First-principles data

## Ruddlesden–Popper Sr3Ti2O7 (space group I4/mmm), Ga substituting for Ti, 1 in 8
B1WC results
remark: doubtful: the moment doesn't fit the electron count, so bands are partly filled on this k-mesh
calculated maximum gap around the Fermi energy: 2.581 eV
calculated gap between the highest occupied and lowest unoccupied levels: 0.000 eV
total magnetization of the cell: 0.500 μ_B
largest local spin magnetic moment μ_spin: 0.120 μ_B
experimental value: undoped Sr3Ti2O7 (I4/mmm): band gap = 3.44 eV (powder, 295 K, diffuse reflectance)

## ilmenite-type MnCoO₃, at 300 K
r2SCAN+U results
phononic part of the thermal conductivity for heat flow along the crystallographic a axis: 20 W m-1 K-1
lattice thermal conductivity along the b axis: 20 W m-1 K-1
c-axis lattice thermal conductivity: 15 W m-1 K-1

## triclinic C₂₆H₃₄I₂N₆Ni (space group P1̄)
r2SCAN+rVV10 results
calculated bandgap energy: 2.05 eV

## Chevrel-phase Mo₆YSe₈(112̄0) slab, terminated by a half-occupied layer of Se over a half-occupied layer of Se and Mo
r²SCAN results
work function φ: 5.15 eV

## AuAlS2 (space group P2/c)
PET-MAD-S 1.6 (machine-learned potential) results
bulk modulus B0: 87 GPa

## orthorhombic barium hydride (BaH₂) (space group Pnma), free holes
r2SCAN + spin-orbit coupling results
Seebeck coefficient at 900 K and a carrier concentration of 1e+18 cm⁻³: 734 μV K⁻¹
Seebeck coefficient at 900 K and a carrier concentration of 1e+19 cm⁻³: 536 μV K⁻¹
Seebeck coefficient at 900 K and a carrier concentration of 1e+20 cm⁻³: 338 μV K⁻¹
Seebeck coefficient at 900 K and a carrier concentration of 1e+21 cm⁻³: 150 μV K⁻¹

## X1-lanthanum oxyorthosilicate, free holes
r2SCAN + spin-orbit coupling results
Seebeck coefficient at room temperature and a carrier concentration of 1e+18 cm⁻³: 602 μV K⁻¹
Seebeck coefficient at room temperature and a carrier concentration of 1e+19 cm⁻³: 405 μV K⁻¹
Seebeck coefficient at room temperature and a carrier concentration of 1e+20 cm⁻³: 215 μV K⁻¹
Seebeck coefficient at room temperature and a carrier concentration of 1e+21 cm⁻³: 66 μV K⁻¹

## AlAsO3 (space group R-3), electrons
r2SCAN + spin-orbit coupling results
max. power factor/τ (T = 300 K): 24 ×10¹⁰ W/(m K² s)
max. power factor/τ (T = 600 K): 45 ×10¹⁰ W/(m K² s)
max. power factor/τ (T = 900 K): 60 ×10¹⁰ W/(m K² s)